First-principles data

Compound  Symmetry  Case  Method  Remark  Result  experiment
BiIn2IrO8  Cmmm  (010) surface, ending in 2 O over BiIn2IrO4  r²SCAN  -  outward relaxation of surface O atoms relative to the slab center 0.06 Å  -
La2ScTe2S2(100) surface  I4/mmm  11.9 Å thin film  DFT-LDA  doubtful  electronic density of states near the Fermi level (within about 0.2 eV) 0.472 states/eV per atom  -
MnHf3Se6  R-3  -  r²SCAN  -  nearest-neighbour Mn–Se distance 2.67 Å; nearest-neighbour Hf–Se distance 2.68 Å  -
Ca2Sc3Sb4  P21/c  -  r²SCAN+rVV10  -  Ca 3d partial density of states at the Fermi level per eV per Ca atom 0.28; Sc 3d partial density of states at the Fermi level per eV per Sc atom 0.97; Sb 5s partial density of states at the Fermi level per eV per Sb atom 0.004; Sb 5p partial density of states at the Fermi level per eV per Sb atom 0.050  -
K6Te2Se  Immm  -  r²SCAN+rVV10 shifted to the HSE06 gap  -  static refractive index n(0) 1.86; optical dielectric constant 3.45; n at 589 nm 1.97; zero-frequency electronic birefringence Δn(0) 0.002; birefringence (λ = 589 nm) 0.003; Abbe value 9.7  -
CdTlSb  Pnma  -  r²SCAN+rVV10  -  elastic constant C44 25.4 GPa; elastic constant C55 18.3 GPa; elastic constant C66 20.1 GPa  -
CoRh3Sb4P4  P1  -  MACE-MPA-0 (machine-learned potential)  -  heat of formation -0.47 eV per atom  -
MoCuP2  P63/mmc  -  r²SCAN  -  DOS at EF 0.33 per eV per atom  -
MnNiAl2  P4/mmm  -  r²SCAN  metallic, and in good metals electrons carry most of the heat  bulk modulus divided by modulus of rigidity 1.89; longitudinal sound velocity vL 6.27 km/s; transverse acoustic velocity 3.49 km/s; Debye velocity 3.89 km/s; characteristic Debye temperature Θ 496 K; lower limit of lattice thermal conductivity 1.4 W/m-K  -
stibnite antimony sulfide  -  F on the S site (F_S), growth environment most conducive to this defect, lattice site 4c (0.38, 0.25, 0.56)  r²SCAN+rVV10 with HSE06 band edges  further charges may be stable  formation energy (charge +1, Fermi level at VBM) -0.56 eV; formation energy (charge 0, Fermi level at VBM) 0.84 eV; formation energy (charge -1, Fermi level at VBM) 2.11 eV  -
HfRhCu2  P4/mmm  -  r²SCAN  -  elastic shear modulus 44 GPa; elastic modulus (E) 121 GPa  -
monoclinic gallium(III) oxide(100) surface  -  top layer O, then GaO  r²SCAN  -  outward relaxation of surface O atoms relative to the slab center -0.03 Å  -
NiZn2Al6  P31m  neutral vacant Zn site (Vac_Zn), supercell size: 27 atoms  r²SCAN+rVV10  -  electronic density of states near the Fermi level (within about 0.4 eV) 0.345 states/eV per atom  -
Y3Fe2Ga3O12  Ia-3d  -  r²SCAN+U and HSE06  -  optical dielectric constant 4.00; ionic contribution to the dielectric constant 10.1; refractive index (RI) 2.00; refractive index anisotropy (Δn) 0.000; optical reflectivity at photon energies below Eg 0.111; electronic polarizability 28.1 Å³ per formula unit  -
LiSrAlN2(102) surface  P21/c  -  r²SCAN  -  E_surf 0.79 J m⁻²  -
NaH3Se2O6  P21/c  -  HSE  -  calculated band gap Eg 6.00 eV  optical gap 4.9 eV (single crystal, 298 K, approximate value, optical absorption edge)
InSbSe4  P2/m  -  r²SCAN+SOC  The undoped crystal's own electrons and holes change the coefficient by 10 μV/K or more up to 10²⁰ per cm³ at 300 K, up to 10²¹ at 600 K and up to 10²¹ at 900 K, and the second set's often at heavier doping and lower temperature too. Those values, of which some even have their sign reversed, hang on the overlap, and on giving electrons and holes the same relaxation time. r2SCAN can close a real gap. HSE06 gives these bands a gap of 0.11 eV  Seebeck coefficient α without doping (third most conductive axis, T = 300 K) -14 μV K⁻¹; Seebeck coefficient α without doping (third most conductive axis, T = 600 K) 1 μV K⁻¹; Seebeck coefficient α without doping (third most conductive axis, T = 900 K) 10 μV K⁻¹  -
double perovskite calcium magnesium tungstate  -  -  HSE  without LO-TO splitting  ω_max(Γ) 850 cm^-1  highest zone-centre phonon 836 cm⁻¹ (powder, Raman)
SrCaMgAs2  Cmc21  holes in the valence band  HSE06+SOC  -  Seebeck coefficient at 600 K and a carrier concentration of 1e+18 cm⁻³ 501 μV K⁻¹; Seebeck coefficient at 600 K and a carrier concentration of 1e+19 cm⁻³ 307 μV K⁻¹; Seebeck coefficient at 600 K and a carrier concentration of 1e+20 cm⁻³ 141 μV K⁻¹; Seebeck coefficient at 600 K and a carrier concentration of 1e+21 cm⁻³ 60 μV K⁻¹  -
Tl2SrNpS4  P2/m  -  r²SCAN+rVV10 shifted to the HSE06 gap  -  static refractive index n(0) 2.53; optical dielectric constant 6.39; n at 589 nm 2.80; zero-frequency electronic birefringence Δn(0) 0.144; birefringence (λ = 589 nm) 0.190; direct absorption edge (α = 1 μm⁻¹) 2.10 eV  -
ordered Zr0.75Ti0.25O2  I-42m  F on the O site (F_O), Wyckoff position 8i (0.21, 0.21, 0.16)  r²SCAN with HSE06 band edges  further charges may be stable  number of unpaired electrons (q = +1) 0.00; number of unpaired electrons (q = 0) 1  -
Cd3ZnS3Te  P3m1  -  GGA-PBEsol  -  frequency of the lowest Γ-point optical mode (negative values denote imaginary frequencies) 23.33 cm^-1  -
ordered Mg0.5Hg0.5S  P3m1  neutral vacant Mg site (Vac_Mg), μ_Mg at the Mg-rich limit  r²SCAN  -  Δμ_tot 0.0 Bohr magnetons  -
RbErZnTe3  Cmcm  -  r²SCAN+rVV10  -  bulk modulus divided by modulus of rigidity 1.68; longitudinal sound velocity vL 2.72 km/s; transverse acoustic velocity 1.57 km/s; Debye velocity 1.74 km/s; characteristic Debye temperature Θ 161 K; lower limit of lattice thermal conductivity 0.31 W/m-K  -